Calculated properties

r2SCAN+rVV10 run on KNaIr4Zn2Ge4 in No. 51 finished: mean atomic volume = 18.7 Å³ per atom
rVV10 run on C6Cl4S6Ru2 in C2/m, at 2 GPa finished: mean atomic volume = 23.1 Å³ per atom
MS-PBEl run on CsKHfF6 in No. 149 finished: mean atomic volume = 24.8 Å³ per atom
DFT-PBEsol run on RuSi2 in No. 123 finished: mean atomic volume = 14.2 Å³ per atom
DFT (r2SCAN) run on Sr2ScOsO6 in P21/c finished: mean atomic volume = 12.8 Å³ per atom
DFT (r2SCAN) run on CoAuIn3 in No. 156, 9 GPa finished: mean atomic volume = 18.2 Å³ per atom
DFT (r2SCAN) run on Li2LaInO4 in No. 121 finished: mean atomic volume = 12.5 Å³ per atom
DFT (r2SCAN) run on BaNi2Si2 in P4/nmm finished: mean atomic volume = 19.2 Å³ per atom [measured: BaNi2Si2 (Cmcm): volume 19.70 Å³/atom (diffraction)]